Computed values

* Hf<sub>3</sub>Sc<sub>2</sub>Bi<sub>2</sub>S<sub>12</sub> (space group P1): r²SCAN+rVV10 heat of formation -1.51 eV/atom
* Mn<sub>2</sub>O<sub>5</sub>P (space group C2/c): r²SCAN+U+rVV10 net magnetic moment μ 0.00 μB per atom
* 2H-silicon carbide (space group P6<sub>3</sub>mc), (10-10) plane strained biaxially by +0.5%: PBEsol on HSE06 bands with spin–orbit coupling electron mobility averaged over all directions at 300 K 1584 cm²/Vs, electron mobility (strain-plane average, 300 K) 1729 cm²/Vs, mobility of electrons along the normal to the strained plane at T = 300 K 1293 cm²/Vs, isotropically averaged hole mobility (T = 300 K) 209.6 cm²/Vs, μ<sub>p</sub> (∥ strained plane, avg., 300 K) 139.4 cm²/Vs, hole drift mobility perpendicular to the plane of strain (T = 300 K) 349.9 cm²/Vs [expt.: unstrained SiC (4H, P63mc): electron mobility 1000 cm²/(V s); unstrained SiC (phase not stated): hole mobility 40 cm²/(V s) (300 K, drift mobility, highest value obtained)]
* B2O3 (space group R-3c), sheet, 4 layers: r²SCAN+rVV10 cleaving energy 0.35 J/m2
* beta-sodium azide, R3m symmetry prior to optimization: PBEsol energy relative to the R-3m phase 0.00 meV/atom
* V<sub>2</sub>ZnCdO<sub>6</sub> (space group P-1): r2SCAN net magnetic moment μ 0.20 μB per atom
* PTeCl (space group P6<sub>3</sub>mc): HSE06 calculated smallest valence-to-conduction band separation at the same k-point 1.56 eV
* IrTaSi (space group Pnma): a learned potential, at 300 K with vibrations, on a structure that the potential relaxed and DFT didn't V(300 K) from an ML potential including phonons 14.65 Å³ per atom [expt.: volume 14.64 Å³/atom (diffraction)]